DFT results

Compound; Space group; System; Theory; Remark; Result; experiment
MnTe; I-4m2; Se substituting for Te, 1 in 16; TASK; -; "calculated largest spacing between adjacent energy levels near the Fermi level 2.652 eV; calculated HOMO-LUMO energy gap ΔE_HL 2.652 eV"; undoped MnTe (NiAs type, P63/mmc): band gap = 1.27 eV
rhombohedral cadmium cyanamide; R3̄m; vanadium-for-cadmium substitution, V doping level: 25%; HSE; -; "calculated largest spacing between adjacent energy levels near the Fermi level 2.111 eV; calculated HOMO-LUMO energy gap ΔE_HL 2.111 eV; total magnetic moment per cell 3 Bohr magnetons; maximum spin magnetic moment on a single atom 2.479 Bohr magnetons"; -
SnPt3Se8; C2/m; neutral Pt interstitial, 24-atom cell; r2SCANh; -; "calculated largest spacing between adjacent energy levels near the Fermi level 0.592 eV; calculated HOMO-LUMO energy gap ΔE_HL 0.592 eV"; -
cubic copper(I) tetracyanoborate; P4̄3m; -; SCAN+rVV10; -; "calculated largest spacing between adjacent energy levels near the Fermi level 3.472 eV; calculated HOMO-LUMO energy gap ΔE_HL 3.472 eV"; -
tetragonal MgNaSb; P4/nmm; point defect Ca(Mg), 1-in-16 replacement; DFT-LDA; -; "calculated largest spacing between adjacent energy levels near the Fermi level 0.990 eV; calculated HOMO-LUMO energy gap ΔE_HL 0.990 eV"; -
triclinic ScSb₅Se₃Te₆; P1; neutral point defect Sc(Sb) (site 2 of 5), periodic cell with 30 atoms; HISS+SOC; -; "calculated largest spacing between adjacent energy levels near the Fermi level 0.959 eV; calculated HOMO-LUMO energy gap ΔE_HL 0.959 eV"; -
monoclinic titanium trisulfide; P2₁/m; point defect Cu(Ti), 1-in-8 replacement; HISS; doubtful; "calculated largest spacing between adjacent energy levels near the Fermi level 0.390 eV; total magnetic moment per cell 1 Bohr magnetons"; undoped TiS3 (P21/m): band gap = 1.3 eV
Ga4GeSb2Te; I-42m; -; HSE; -; "calculated largest spacing between adjacent energy levels near the Fermi level 0.855 eV; calculated HOMO-LUMO energy gap ΔE_HL 0.855 eV"; -
Rb3CoH6; Fm-3m; -; r²SCAN; -; "calculated largest spacing between adjacent energy levels near the Fermi level 2.606 eV; calculated HOMO-LUMO energy gap ΔE_HL 2.606 eV"; -
Pb4SeTe3; Pm; neutral Pb vacancy (site 1 of 4), 32-atom cell; HSE; -; calculated largest spacing between adjacent energy levels near the Fermi level 0.636 eV; -
orthorhombic barium metaplumbate; -; point defect N(O) (5-fold site), 1-in-18 replacement; HISS; -; "calculated largest spacing between adjacent energy levels near the Fermi level 0.624 eV; calculated HOMO-LUMO energy gap ΔE_HL 0.624 eV; total magnetic moment per cell 1 Bohr magnetons; maximum spin magnetic moment on a single atom 0.825 Bohr magnetons"; -
tetragonal strontium hafnate; I4/mcm; point defect Ag(Sr), 1-in-6 replacement; r2SCAN+D3(BJ)-ATM; -; "calculated largest spacing between adjacent energy levels near the Fermi level 3.855 eV; calculated HOMO-LUMO energy gap ΔE_HL 0.000 eV"; undoped SrHfO3 (cubic perovskite, Pm-3m): band gap = 6.1 eV
monoclinic Sc₂Y₂La₂O₉; Cm; neutral point defect Sc(Y) (7-fold site), periodic cell with 30 atoms; DD-r2SCANH; -; "calculated largest spacing between adjacent energy levels near the Fermi level 6.346 eV; calculated HOMO-LUMO energy gap ΔE_HL 6.346 eV"; -
BeZnTe2; I-42d; -; M08-HX; -; "calculated largest spacing between adjacent energy levels near the Fermi level 4.686 eV; calculated HOMO-LUMO energy gap ΔE_HL 4.686 eV"; -
tetragonal silver aluminum telluride; I4̄2d; point defect Sn(Ag), 1-in-8 replacement; HSE; -; "calculated largest spacing between adjacent energy levels near the Fermi level 0.974 eV; calculated HOMO-LUMO energy gap ΔE_HL 0.000 eV"; undoped AgAlTe2 (I-42d): band gap = 2.35 eV
MnB4O7; Cmcm; Si substituting for B (site 1 of 2), 1 in 16; EV93; -; "calculated largest spacing between adjacent energy levels near the Fermi level 2.594 eV; calculated HOMO-LUMO energy gap ΔE_HL 0.000 eV"; -